When Fe₂PO₄Cl in C2/c, no. 15 is calculated with r2SCAN+U, the density is 3.67 g/cm3 and the decomposition energy (negative if stable) is -7 meV atom⁻¹.

We ran r2SCAN+U on TaNi₂Bi₃O₉ in P3c1, no. 158 and found that its density is 9.19 g/cm3 and its decomposition energy (negative if stable) is 57 meV atom⁻¹.

In experiments on Al2Ca (Fd-3m), the density is 2.405 g/cm³ (X-ray density). When Al₂Ca in Imma, no. 74 is calculated with DFT-r2SCAN, the density is 2.30 g/cm3, the decomposition energy (negative if stable) is 32 meV atom⁻¹, the cohesive energy per atom is 3.42 eV atom⁻¹ and the electronic DOS g(EF) is 0.31 per eV per atom.

When melt-quenched amorphous Fe₀.₅₄Co₀.₁₆B₀.₃ is calculated with DFT-r2SCAN (remark: a learned potential made the glass), the density is 7.337 g/cm3, the ⟨CN⟩ is 11.975, the mean bond length ⟨d⟩ is 2.398 angstrom and the E_form is -0.027 eV atom⁻¹.

When VTa₂N₅ in P2₁/c, no. 14 is calculated with DFT-r2SCAN, the density is 8.23 g/cm3, the decomposition energy (negative if stable) is 102 meV atom⁻¹ and the cohesive energy per atom is 6.65 eV atom⁻¹.

We ran r2SCAN+rVV10 on glassy Al₀.₆₈Ti₀.₁₉Ba₀.₁₃O₁.₅₃ (remark: a learned potential made the glass) and found that its density is 3.666 g/cm3, its Young's modulus of elasticity is 107.670 GPa, its avg. CN of cations is 5.082, its mean bond length ⟨d⟩ is 2.040 angstrom and its E_form is -3.268 eV atom⁻¹.

We ran DFT-r2SCAN on NiSc₂ in Fd-3m, no. 227 and found that its density is 4.50 g/cm3, its decomposition energy (negative if stable) is 16 meV atom⁻¹, its cohesive energy per atom is 4.56 eV atom⁻¹ and its electronic DOS g(EF) is 0.83 per eV per atom.

Experiment gives V2O5 (rhombic, Pmmn) a density of 3.357 g/cm³ (291 K). We ran r2SCAN+U on high-pressure δ-V₂O₅ and found that its density is 4.23 g/cm3 and its decomposition energy (negative if stable) is 49 meV atom⁻¹.

When Ta₇Hf₃C₆ in R-3m, no. 166 is calculated with DFT-r2SCAN, the density is 14.28 g/cm3, the decomposition energy (negative if stable) is 39 meV atom⁻¹, the cohesive energy per atom is 8.31 eV atom⁻¹ and the electronic DOS g(EF) is 0.25 per eV per atom.

We ran DFT-PBEsol on TiMoPt6 in P4/mmm and found that its density is 18.23 g/cm3, its avg. NN distance rNN is 2.762 angstrom, its cell length a is 3.909 angstrom, its c-axis lattice parameter is 7.833 angstrom and its mean distance d_avg of the 12 nearest atoms from the Pt site is 2.766 angstrom.

We ran DFT-HSE06 on Be2HF3 in C2 and found that its density is 1.722 g/cm3, its avg. NN distance rNN is 1.494 angstrom, its cell length a is 7.881 angstrom, its unit-cell edge length b is 4.715 angstrom, its c-axis lattice parameter is 4.527 angstrom and its conventional unit cell angle β is 119.4 degrees.

When Ba5AgSi2 in I4/mcm is calculated with DFT-r2SCAN, the density is 4.47 g/cm3.

We ran DFT-r2SCAN on IrNi₂Ti₃ in Cmmm, no. 65 and found that its density is 9.02 g/cm3.

When MgDy₄S₇ in Cm, no. 8 is calculated with DFT-r2SCAN, the density is 5.66 g/cm3 and the decomposition energy (negative if stable) is 21 meV atom⁻¹.

We ran DFT-r2SCAN on melt-quenched amorphous Fe₀.₆Co₀.₂Si₀.₀₆B₀.₁₄ (remark: a learned potential made the glass) and found that its density is 7.46 g/cm3.

When Pt₂BaO₅ in P-1, no. 2 is calculated with DFT-r2SCAN, the density is 8.05 g/cm3, the decomposition energy (negative if stable) is 43 meV atom⁻¹ and the cohesive energy per atom is 4.73 eV atom⁻¹.

When glassy Si₀.₃₇Y₀.₃₄Hf₀.₂₉O₁.₈₃ is calculated with r2SCAN+rVV10 (remark: a learned potential made the glass), the density is 5.36 g/cm3.

Experimentally, AlIr (Pm-3m) has a density of 13.709 g/cm³ (X-ray). We ran r2SCAN+rVV10 on CsCl-type AlIr and found that its density is 13.67 g/cm3, its decomposition energy (negative if stable) is -138 meV atom⁻¹, its cohesive energy per atom is 6.69 eV atom⁻¹ and its electronic DOS g(EF) is 0.18 per eV per atom.

We ran DFT-r2SCAN on ThPt2Ge2 in P4/nmm and found that its density is 13.4 g/cm3.

We ran DFT-r2SCAN on CoHfSc₂ in Cmcm, no. 63 and found that its density is 6.85 g/cm3.

Experimentally, FeSrO3 (Pm-3m) has a density of 5.488 g/cm³ (perovskite, from unit-cell volume) and a = 3.869 Å (perovskite, cubic or pseudocubic perovskite cell). When cubic perovskite FeSrO₃ in Pm-3m, no. 221 is calculated with DFT-r2SCAN, the density is 5.674 g/cm3, the avg. NN distance rNN is 2.072 angstrom, the cell length a is 3.827 angstrom and the mean distance d_avg of the 12 nearest atoms from the Sr site is 2.706 angstrom.

When AlMg₃K₄Te₄SCl₃ in P1, no. 1 is calculated with DFT-r2SCAN, the density is 2.91 g/cm3, the decomposition energy (negative if stable) is 59 meV atom⁻¹ and the cohesive energy per atom is 3.24 eV atom⁻¹.

When PbCa₃Se₄ in Pm-3m, no. 221 is calculated with r2SCAN+rVV10, the density is 4.99 g/cm3, the decomposition energy (negative if stable) is 13 meV atom⁻¹ and the cohesive energy per atom is 4.48 eV atom⁻¹.

When SnMgPbS₃ in P3m1, no. 156 is calculated with DFT-PBEsol, the density is 5.521 g/cm3, the avg. NN distance rNN is 2.768 angstrom, the cell length a is 3.964 angstrom, the c-axis lattice parameter is 9.868 angstrom and the mean distance d_avg of the 6 nearest atoms from the Mg site is 2.670 angstrom.

We ran r2SCAN+U on Ni₂Ba₂O₅ in R32, no. 155 and found that its density is 4.69 g/cm3.

We ran r2SCAN+rVV10 on Ni₄CuSe₅ in C2/c, no. 15 and found that its density is 7.21 g/cm3, its cohesive energy per atom is 4.03 eV atom⁻¹ and its electronic DOS g(EF) is 0.376 per eV per atom.

Measurements on Tm2O2Se (P-3m1) find a = 3.774 Å (single crystal, 100 K, single-crystal X-ray diffraction). When Tm2O2Se in P-3m1 is calculated with DFT-PBEsol, the density is 9.092 g/cm3, the avg. NN distance rNN is 2.366 angstrom, the cell length a is 3.736 angstrom, the c-axis lattice parameter is 6.783 angstrom and the mean distance d_avg of the 6 nearest atoms from the Se site is 2.944 angstrom.

When RbN3 (I4/mcm) is measured, the density is 2.788 g/cm³ (293 K). We ran DFT-r2SCAN on α-RbN3 in I4/mcm and found that its density is 2.84 g/cm3, its decomposition energy (negative if stable) is -30 meV atom⁻¹ and its cohesive energy per atom is 3.96 eV atom⁻¹.

We ran r2SCAN+rVV10 on glassy Zr₀.₇₉Al₀.₂₁O₁.₈₉₅ (remark: a learned potential made the glass) and found that its density is 5.104 g/cm3, its Young's modulus of elasticity is 149.744 GPa, its avg. CN of cations is 6.077, its mean bond length ⟨d⟩ is 2.076 angstrom and its E_form is -3.573 eV atom⁻¹.

We ran r2SCAN+U on TaTiSr₂O₆ in P-1, no. 2 and found that its density is 6.52 g/cm3.

We ran DFT-r2SCAN on Bi10SiF6 in P-1 and found that its density is 8.48 g/cm3, its decomposition energy (negative if stable) is 112 meV atom⁻¹, its cohesive energy per atom is 3.22 eV atom⁻¹ and its electronic DOS g(EF) is 0.10 per eV per atom.

In experiments on Ta2B (I4/mcm), the density is 15.21 g/cm³ (tetragonal, theoretical density from lattice). We ran DFT-r2SCAN on Ta₂B in I4/mcm, no. 140 and found that its density is 15.22 g/cm3, its decomposition energy (negative if stable) is 32 meV atom⁻¹, its cohesive energy per atom is 7.91 eV atom⁻¹ and its electronic DOS g(EF) is 0.44 per eV per atom.